{"compound": "K2ScTlCl6", "space_group": "R3", "system": "R3-ordered, unlike-pair fraction 80%", "method": "PET-OMat-S (machine-learned potential)", "largest normal-mode wavenumber at the simulation cell's Brillouin-zone center [1/cm]": 318.3, "relative energy taking the R3 atomic ordering with 100% unlike-species pairs as zero [meV/atom]": -1.701}
{"compound": "Y3ScRh", "space_group": "C2/m", "method": "r2SCAN meta-GGA", "Y 4d electron count per atom (filled states)": 2.0, "occupied Y 4d band center relative to the Fermi level [eV]": -1.41, "Sc 3d electron count per atom (filled states)": 1.7, "occupied Sc 3d band center relative to the Fermi level [eV]": -1.41, "Rh 4d electron count per atom (filled states)": 8.4, "occupied Rh 4d band center relative to the Fermi level [eV]": -3.12}
{"compound": "KCeF4", "space_group": "Pnma", "method": "r²SCAN+U", "conduction-band density-of-states effective mass [m₀]": 33, "effective density of states for electrons at T = 300 K [cm^-3]": 4.7e+21, "energy offset of the next same-spin conduction band [eV]": 0.00, "separation between Ec↑ and Ec↓ [eV]": 0.87, "density of states effective mass of holes [m₀]": 22, "VB effective density of states at 300 K [cm^-3]": 2.6e+21}
{"compound": "Pm-3m ScF3(110) on F-43m BeSe(110)", "method": "r²SCAN+rVV10", "work of separation W_sep [J/m2]": 1.06, "shortest interatomic distance across the interface [Å]": 1.53, "interfacial dipole shift [eV]": 0.70}
{"compound": "Pd2AuZn6", "space_group": "P-62m", "method": "r2SCAN meta-GGA", "electron-phonon resistivity at 300 K [μΩ·cm]": 11.2}
{"compound": "Cs3TlF6", "space_group": "I4/mmm", "method": "r2SCAN meta-GGA", "mh* (ab plane) [m₀]": 1.1}
{"compound": "HfTi2Te4", "space_group": "C2/m", "method": "HSE06 hybrid DFT", "theoretical band gap [eV]": 0.00}
{"compound": "tolbachite (CuCl2)", "method": "r²SCAN+D4", "theoretical band gap [eV]": 1.16}
{"compound": "Ta5Nb", "space_group": "Cmmm", "method": "r2SCAN meta-GGA", "CIE L*": 69, "CIE a*": 10, "yellowness (b*)": -4, "C* (CIELAB color)": 11}
{"compound": "CuMg2InS4", "space_group": "I-42m", "system": "In-site vacancy", "method": "r²SCAN with HSE06 band edges", "remark": "further charges may be stable", "unpaired electron number in the q = +2 state": 1, "unpaired electron number in the q = +1 state": 0.00, "unpaired electron number in the q = -1 state": 2, "unpaired electron number in the q = -2 state": 1, "unpaired electron number in the q = -3 state": 0.00}
{"compound": "Y6PSe2S3", "space_group": "C2/m", "method": "r2SCAN meta-GGA", "electric field gradient Vzz at P [×10²¹ V/m²]": -0.09, "ηQ(P)": 0.45, "electric field gradient Vzz at Se [×10²¹ V/m²]": 1.14, "ηQ(Se)": 0.30}
{"compound": "Sr2Cu3AuSb4", "space_group": "P-4m2", "method": "r2SCAN meta-GGA", "Sb 5p electron count per atom (filled states)": 4.1, "occupied Sb 5p band center relative to the Fermi level [eV]": -3.24}
{"compound": "RhPtIn", "space_group": "P6_3/mmc", "method": "r2SCAN meta-GGA", "free-carrier plasma frequency [eV]": 3.78, "RMS Fermi velocity [×10⁵ m/s]": 3.79, "ρ0 × λ [×10⁻¹⁶ Ω m²]": 15.5, "smallest principal plasma frequency [eV]": 3.02, "maximum plasma frequency [eV]": 4.96, "ρ0λ along the best axis [×10⁻¹⁶ Ω m²]": 9.81}
{"compound": "BaSrAg2Se2F2", "space_group": "P4mm", "system": "T = 300 K", "method": "r2SCAN meta-GGA", "lattice contribution to the thermal conductivity along a within one grain of size 100 nm [W/mK]": 1.1, "intragranular κ_lat along the b axis (grain size 100 nm) [W/mK]": 1.1, "phonon thermal conductivity in the c direction inside one 100 nm grain [W/mK]": 0.44}
{"compound": "Sr3P4", "space_group": "Fdd2", "experimental value": "volume = 25.90 Å³/atom (diffraction)", "method": "r2SCAN meta-GGA", "volume per atom [Å3/atom]": 26.1}
{"compound": "LaSc3Pt2", "space_group": "Pmc2_1", "method": "r2SCAN meta-GGA", "electronic density of states N(EF) with SO coupling [per eV per atom]": 0.61, "cohesive energy with SOC [eV/atom]": 5.35}
{"compound": "Al3NO7", "space_group": "R3m", "method": "DFT (PBEsol)", "static dielectric constant κ": 8.3}
{"compound": "AgAuCdO4", "space_group": "P-1", "method": "MACE-MPA-0 (machine-learned potential)", "G_VRH [GPa]": 35.76, "E_VRH [GPa]": 95.23, "largest normal-mode wavenumber at the simulation cell's Brillouin-zone center [1/cm]": 561.2, "mixing energy relative to Ag2CdO4 and Au2CdO4 in the I41/a structure [meV/atom]": -3.304, "VRH Poisson's ratio": 0.332, "aggregate compressional wave velocity VP [km s⁻¹]": 4.056}
{"compound": "CsCl-type CaHg", "space_group": "Pm-3m", "method": "HSE06 hybrid DFT", "D(E) averaged from about 0.2 eV below to about 0.2 eV above EF [states/eV per atom]": 0.526, "mean magnitude of the group velocity on the Fermi surface [10⁵ m/s]": 8.944, "G_VRH [GPa]": 25.82, "E_VRH [GPa]": 63.15, "elastic modulus C11 [GPa]": 64.22, "elastic modulus C12 [GPa]": 24.87}
{"compound": "AgIn2", "space_group": "Fm-3m", "method": "DFT (PBEsol)", "D(E) averaged from about 0.4 eV below to about 0.4 eV above EF [states/eV per atom]": 0.373, "largest normal-mode wavenumber at the simulation cell's Brillouin-zone center [1/cm]": 153.1}
{"compound": "SiO2 layer on 4H-SiC(0001) with Si replaced by Hf at the interface", "system": "areal density 1.74 × 10¹⁴ cm⁻²", "method": "HSE06 hybrid DFT", "remark": "a nearly equal site gives another shift; an idealized interface; this method failed its lab check", "interface segregation energy relative to bulk 4H-SiC [eV]": -3.30}
{"compound": "GaGeTe/SnS van der Waals heterostructure", "method": "r²SCAN+rVV10", "binding energy per unit area [meV Å⁻²]": 16.3, "d_int [Å]": 3.58}
{"compound": "PtZn3", "space_group": "Pmmn", "method": "r2SCAN meta-GGA", "electronic density of states at the Fermi level N(EF) [per eV per atom]": 0.27}
{"compound": "BaMg2FeH8(10-11) surface", "space_group": "P-3m1", "system": "half a plane of Ba termination above 2 H", "method": "r2SCAN meta-GGA", "outward displacement of the outermost Ba atoms relative to the slab centre [Å]": -0.21}
{"compound": "Ni4Rh3Ir", "space_group": "C2/m", "method": "r2SCAN meta-GGA", "elastic stiffness constant C11 [GPa]": 369, "elastic stiffness constant C12 [GPa]": 182, "elastic stiffness constant C13 [GPa]": 133, "elastic stiffness constant C22 [GPa]": 350, "elastic stiffness constant C23 [GPa]": 187, "elastic stiffness constant C33 [GPa]": 388}
{"compound": "SrCaSe4", "space_group": "C2", "method": "DFT (PBEsol)", "volume per atom [Å3/atom]": 26.4}
{"compound": "SrSn2Te3", "space_group": "Immm", "method": "r2SCAN meta-GGA", "volume per atom [Å3/atom]": 34.5}
{"compound": "TiTeSe", "space_group": "P2/m", "method": "r²SCAN+rVV10", "mean Bader charge on titanium atoms [e]": 1.59, "mean Bader charge on tellurium atoms [e]": -0.66, "mean Bader charge on selenium atoms [e]": -0.93}
{"compound": "Ca2ZrIr4Ge3", "space_group": "P-4m2", "method": "r2SCAN meta-GGA", "reflectance (λ = 450 nm) [%]": 47, "reflectance (λ = 550 nm) [%]": 44, "reflectance (λ = 633 nm) [%]": 48, "reflectance (λ = 650 nm) [%]": 49}
{"compound": "CuAlSeS", "space_group": "Cc", "method": "HSE06 hybrid DFT", "theoretical band gap [eV]": 2.68}
{"compound": "Ti2PtSiGe", "space_group": "I4/m", "method": "N12", "enthalpy of formation [eV/atom]": -0.96}
{"compound": "CsHgF5", "space_group": "Imma", "method": "r2SCAN meta-GGA", "volume per atom [Å3/atom]": 20.7}